First-principles data

When ordered AlAs0.25P0.75 [Pmm2] is calculated with HSE06, the computed minimum vertical band gap is 2.125 eV.
We ran OFR2 on Y4LaIn3O12 (yttrium lanthanum indium oxide) [P-1] and found that its computed minimum vertical band gap is 3.135 eV.
We ran LDA on a sheet of HfZr3S8 [P2/m] (2 layers) and found that its computed minimum vertical band gap is 1.014 eV.
We ran MGGAC on ZnGeS3 [R-3] and found that its computed minimum vertical band gap is 2.160 eV.
We ran HSE06 on a (010)-oriented surface of RbBi2Br7 (rubidium bismuth bromide) [P-1] (9.1 Å slab) and found that its computed minimum vertical band gap is 3.790 eV.
We ran HSE06 on AlSbF6 [C2/m] and found that its computed minimum vertical band gap is 6.106 eV.
We ran HSE06 on chalcopyrite-type CuPN2 ((110) in-plane biaxial strain of -1.6%) and found that its computed minimum vertical band gap is 3.633 eV.
Experimentally, unstrained Li3PO4 (γ, Pnma) has a band gap of 8.0 eV (single crystal). We ran HSE06 on Li3PO4 [Pnma] (+2% biaxial strain in the (010) plane) and found that its computed minimum vertical band gap is 7.692 eV.
When ordered Ge0.5Si0.5O2 [Cmmm] is calculated with QSGW, the computed minimum vertical band gap is 7.235 eV.
When TiRuBr6 [P-31m] (+0.5% biaxial strain in the (0001) plane) is calculated with rev-vdW-DF2, the computed minimum vertical band gap is 0.636 eV.
When CsLaIn2I6 (cesium lanthanum indium iodide) [R3] ((0001) in-plane biaxial strain of -0.8%) is calculated with HSE03, the computed minimum vertical band gap is 2.821 eV.
We ran DD-RSH-CAM on rhombohedral molybdenum disulfide and found that its computed minimum vertical band gap is 2.188 eV.
When CaAg2S2 (calcium silver sulfide) [I4/mmm] is calculated with PBE0, the computed minimum vertical band gap is 2.308 eV.
When C3I3N3 [R-3c] (at 3 GPa) is calculated with HSE06+D3, the computed minimum vertical band gap is 3.305 eV.
When LiVIrAl [F-43m] is calculated with HISS, the computed minimum vertical band gap is 1.323 eV and the hole effective mass mh* harmonically averaged over directions is 0.349 m_e.
We ran PBEsol0 on Ba2La2O5 (barium lanthanum oxide) [P2_1/c] and found that its computed minimum vertical band gap is 5.964 eV and its median photon energy hν for optical transitions is 10.36 eV.
We ran PBEsol on CdAl4As2P2S [Pm] ((001) in-plane biaxial strain of +0.75%) and found that its computed minimum vertical band gap is 1.500 eV.
When InGaAlN3 (indium gallium aluminum nitride) [Cm] is calculated with r2SCAN, the computed minimum vertical band gap is 1.677 eV.
We ran HSE06 on Mg3BN3 [P4/mmm] (+2.4% uniaxial strain along [001], other dimensions held) and found that its computed minimum vertical band gap is 1.648 eV.
Experimentally, SnTe (ferroelectric distorted rock salt, 1 unit cell thick, Fm-3m) has a band gap of 1.5 eV (few layers, film, 0.63 nm, (001) face, 4.7 K, scanning tunneling spectroscopy). We ran vdW-DF2 on a 2D sheet of SnTe (tin telluride) [Pnma] (2L) and found that its computed minimum vertical band gap is 0.966 eV.
When Na2TeO4 (sodium tellurate) [I4/mmm] is calculated with HSE06, the computed minimum vertical band gap is 3.908 eV.
We ran HSEsol on InGa2AlO6 [R-3] (at 5 GPa) and found that its computed minimum vertical band gap is 4.698 eV.
We ran HISS on the (110) surface of NaLiZnSe2 [C2/m] (11.4 Å film) and found that its computed minimum vertical band gap is 3.222 eV.
We ran HISS+SOC on a (100)-oriented surface of CsBeF3 (cesium beryllium fluoride) [P2_12_12_1] (9.6 Å slab) and found that its computed minimum vertical band gap is 8.730 eV.